Calculated properties

1. hcp Hf (P63/mmc): r²SCAN+rVV10 atomic volume 22 Å3/atom [experiment: volume 22.35 Å³/atom (diffraction)]
2. tetragonal BaCaGe (P4/nmm): r2SCAN meta-GGA atomic volume 34 Å3/atom
3. triclinic K2SbAsF10 (P1): derived from HSE06, and from the study of self-trapping (r²SCAN+rVV10, with the carrier's self-interaction removed), with any spin-orbit correction theoretical conduction band minimum relative to the small hole polaron level, with any spin-orbit correction to E_g 1.27 eV
4. tetragonal Y3Mo2N6 (I4/mmm): r2SCAN meta-GGA atomic volume 13 Å3/atom
5. tetragonal Sb4BNAs4 (I-4): MACE-MPA-0 (machine-learned potential) G_VRH 3.21 GPa, E_VRH 9.29 GPa, elastic modulus C11 34.64 GPa, elastic modulus C12 21.19 GPa, elastic modulus C13 32.67 GPa, elastic modulus C33 62.66 GPa
6. tetragonal AgCu2GaS4 (I-42m): DFT (PBEsol) min. optical phonon freq. at Γ (imag. as negative) 65.96 cm⁻¹, basal-plane ρ_e-ph at room temperature 40.40 μΩ·cm, ρ_ph(300 K) along c 43.26 μΩ·cm, e-ph coupling constant 0.412, electronic MFP λ_e (T = 300 K) 4.718 nm
7. rhombohedral LaSb5O12 (R-3m), V_O defect, 18h site at (0.13, 0.87, 0.72): r²SCAN with HSE06 band edges (remark: further charges may be stable) E(2+/0) - E_VBM 1.87 eV, E_CBM - E(2+/0) 2.83 eV, E(0/-) - E_VBM 3.88 eV, E_CBM - E(0/-) 0.82 eV, E(-/2-) - E_VBM 4.46 eV, E_CBM - E(-/2-) 0.24 eV
8. monoclinic Se2O2F2 (C2): r²SCAN and r²SCAN+rVV10 frequency of the highest polar LO mode 883 cm⁻¹
9. Ti4NbN5 (I4/m), compare: mixture: BEEF-vdW energy of formation ΔE_f at the BEEF-vdW level -1.494 eV atom⁻¹, BEEF-vdW ensemble spread in E_form 0.225 eV atom⁻¹, uncertainty in the energy above the competing-phase mixture 8 meV atom⁻¹, ensemble fraction with E < E(competing-phase mixture) 0.00 %
10. Ni7ZnSb2As2 (I4/mmm): r2SCAN meta-GGA bulk resistivity times mean free path along the axis where the product is largest 31.2 ×10⁻¹⁶ Ω m²
11. rhombohedral Li3PaU3S8 (R-3m): r2SCAN meta-GGA theoretical band-gap energy 0.0 eV
12. Sc6Fe (Pnma): r2SCAN meta-GGA average QTAIM charge of Sc 0.67 e, average QTAIM charge of Fe -3.62 e
13. orthorhombic Ca3Au2Sn3 (Cmcm): r2SCAN meta-GGA NN Au–Sn separation 2.74 angstrom, NN Ca–Au separation 3.24 angstrom, NN Ca–Sn separation 3.27 angstrom
14. monoclinic NbMo3S8 (Cm), 2D sheet, 1L: rev-vdW-DF2 vacuum work function 6.0 eV
15. monoclinic Zn2MoO4(TeO3) (P2_1), temperature: 300 K: r2SCAN meta-GGA median heat-carrier MFP 16 nm, median velocity of the phonons responsible for heat conduction 2.1 km s⁻¹, thermal-conductivity-weighted median phonon lifetime 6.4 ps
16. monoclinic RbTaCl6 (C2/c): r²SCAN+rVV10 u_rms(Rb) along a at 298 K 0.184 angstrom, rms displacement of Rb along the b axis at 298 K 0.198 angstrom, r.m.s. amplitude of thermal vibration of Rb along the c-axis at T = 298 K 0.182 angstrom, u_rms(Ta) along a at 298 K 0.124 angstrom, rms displacement of Ta along the b axis at 298 K 0.132 angstrom, r.m.s. amplitude of thermal vibration of Ta along the c-axis at T = 298 K 0.121 angstrom
17. MnSeO4 (Cmcm), Se 3d core level, reference: 2H-NbSe2, in space group 194: r2SCAN meta-GGA core-level binding energy referenced to the VBM 58.72 eV, XPS chemical shift 5.62 eV, initial-state shift 4.18 eV, core-hole screening contribution to the binding energy shift 1.44 eV
18. monoclinic phosphorus nitride imide (P2/c): r2SCAN meta-GGA C44 55.5 GPa, C55 64.4 GPa, C66 74.5 GPa, C15 9.0 GPa, C25 -12.7 GPa, C35 16.2 GPa
19. cubic Mn2MoAl (Fm-3m): r2SCAN meta-GGA (remark: metallic, and in good metals electrons carry most of the heat) ratio of bulk modulus to shear modulus 1.89, speed of sound (longitudinal) 5.81 km s⁻¹, shear wave velocity 3.24 km s⁻¹, average acoustic velocity 3.61 km s⁻¹, θ_D 441 K, amorphous limit of the lattice thermal conductivity 1.2 W/mK
20. tetragonal Sr3AsIBr2 (P4/mmm): DFT-LDA min. optical phonon freq. at Γ (imag. as negative) -32.70 cm⁻¹
21. monoclinic Mn2NbV3O12 (Pm): r²SCAN+U hole effective density of states (Nv) at room temperature 3.8e+19 per cm³, splitting between the top valence band and the next same-spin band 0.04 eV, absolute energy difference between the majority- and minority-spin VBMs 1.74 eV
22. tetragonal PdPt2 (I4/mmm), (103) slab, terminated by PdPt2 over PdPt2: r2SCAN meta-GGA surface energy 1.6 J/m2
23. monoclinic cesium monoantimonide (P2_1/c), (100) slab: r²SCAN+rVV10 surface energy 0.2 J/m2
24. monoclinic Bi4O5I2 (P2_1): r²SCAN shifted to the HSE06 gap with spin–orbit coupling theoretical onset energy in excess of the band gap E_g 0.13 eV, direct optical absorption onset E_onset at 10 μm⁻¹ 3.15 eV, linear absorption coefficient (direct transitions, 589 nm) 0.00 per μm, ideal solar cell efficiency for a 0.5 μm thick absorber with direct absorption only 8.2 %